Computed values

Calculations on LiSrScCl6 (space group P-31c) with hybrid DFT (HSE06) yield a calculated band gap of 5.64 eV.
With DFT (r2SCAN), we obtain for CsGaTe$_{2}$ (space group I-42d) a calculated band gap of 1.67 eV.
Calculations on fcc Fe (space group Fm-3m) (ε_[110] = -1.5%, uniaxial) with MS-B86bl yield a calculated band gap of 0.00 eV. Experimentally, unstrained Fe (gamma, Fm-3m) has a band gap of 0 eV (metallic, no gap).
Calculations on K2YNb5O15 (space group P4/mbm) with hybrid DFT (HSE06) yield a calculated band gap of 3.30 eV.
Calculations on Nb15Al (space group Pm-3m) with DFT (r2SCAN) yield a calculated band gap of 0.00 eV.
Calculations on Ge$_{2}$HfSi$_{6}$Ti$_{2}$Zr (space group C2) with hybrid DFT (HSE06) yield a calculated band gap of 0.00 eV.
With r²SCAN0, we obtain for ZrMo2O8 (space group P-3m1) (at 1.5 GPa) a calculated band gap of 5.58 eV.
With HSE06+D3(BJ), we obtain for Br$_{4}$O$_{4}$Sc$_{3}$V (space group Fmm2) (at a pressure of 6 GPa) a calculated band gap of 3.07 eV.
With DSH, we obtain for AlSb (space group F-43m) (+1.5% shear strain between [110] and [001]) a calculated band gap of 1.79 eV. As measured, unstrained AlSb (zincblende, F-43m) has a band gap of 1.58 eV (300 K).
With hybrid DFT (HSE06), we obtain for GaN (space group R3m) (in the unit cell of AlN) a calculated band gap of 3.77 eV. Experimentally, unstrained GaN (wurtzite) has a band gap of 3.5 eV (direct, T up to about 10 K).
Calculations on Ni$_{3}$PdPt$_{12}$ (space group P4/mmm) with DFT (r2SCAN) yield a calculated band gap of 0.00 eV.
With hybrid DFT (HSE06), we obtain for Ca2CuO2Cl2 (space group I4/mmm) a calculated band gap of 3.05 eV. In experiments on Ca2CuO2Cl2 (I4/mmm), the optical gap is 2.04 eV (charge-transfer peak in steady-state reflectivity at room temperature).
Calculations on Li2ScCl5 (space group Cmcm) with hybrid DFT (HSE06) yield a calculated band gap of 4.86 eV.
Calculations on Al$_{5}$AsGaP$_{5}$ (space group Cm) (+2% (001) biaxial strain) with hybrid DFT (HSE06) yield a calculated band gap of 2.10 eV.
Calculations on Cu$_{2}$O$_{5}$Se (space group C2/c) with hybrid DFT (HSE06) yield a calculated band gap of 3.21 eV.
Calculations on LiZnP3O9 (space group P212121) with hybrid DFT (HSE06) yield a calculated band gap of 7.37 eV.
With rVV10, we obtain for Cu3Au-type CrPt$_{3}$ a calculated band gap of 0.00 eV.
With hybrid DFT (HSE06), we obtain for the (100) surface of In3GaAlSb5 (space group Imm2) (4.5 Å film) a calculated band gap of 1.46 eV.
Calculations on Pb$_{3}$Si$_{5}$ (space group I-42m) (in the unit cell of Sn$_{3}$Si$_{5}$) with vdW-DF3-opt2 yield a calculated band gap of 0.00 eV.
Calculations on CdHgMg$_{2}$Se$_{5}$Zn (space group Cm) with hybrid DFT (HSE06) yield a calculated band gap of 1.95 eV.
With hybrid DFT (HSE06), we obtain for K2LiGaF6 (space group Fm-3m) a calculated band gap of 9.03 eV.
Calculations on LuO$_{3}$Y (space group P6$_{3}$/mmc) with hybrid DFT (HSE06) yield a calculated band gap of 4.81 eV.
Calculations on Cs4Au2O (space group C2/m) with hybrid DFT (HSE06) yield a calculated band gap of 1.69 eV.
Calculations on Hg$_{8}$SeTe$_{7}$ (space group Pmm2) with HSEsol yield a calculated band gap of 0.00 eV.
Calculations on RhTa$_{5}$ (space group C2/m) with HISS yield a calculated band gap of 0.00 eV.
With hybrid DFT (HSE06), we obtain for Li$_{3}$N (space group Pm-3m) (ε_[001] = -1.5%, uniaxial) a calculated band gap of 1.68 eV. Experiment gives unstrained Li3N (P6/mmm) a band gap of 2.2 eV (300 K).
Calculations on Ca2ScSbO6 (space group Fm-3m) with MS-PBEl yield a calculated band gap of 4.20 eV.
With SOGGA, we obtain for Ba4SrPbN2Bi2 (space group Cmmm) a calculated band gap of 0.00 eV.
With DFT (r2SCAN), we obtain for LaN$_{3}$O$_{3}$SrTa$_{2}$ (space group P1) a calculated band gap of 1.42 eV.
Calculations on Ca2HgAs2 (space group Cmc21) with r²SCAN+rVV10 yield a calculated band gap of 0.64 eV.
With hybrid DFT (HSE06), we obtain for COZr$_{2}$ (space group R-3m) (ε_[0001] = +1%, uniaxial) a calculated band gap of 0.00 eV.
With hybrid DFT (HSE06), we obtain for a random substitutional alloy of GdGa$_{x}$Sc$_{1-x}$O$_{3}$ (x = 0.25) (space group Pnma) a calculated band gap of 6.31 eV.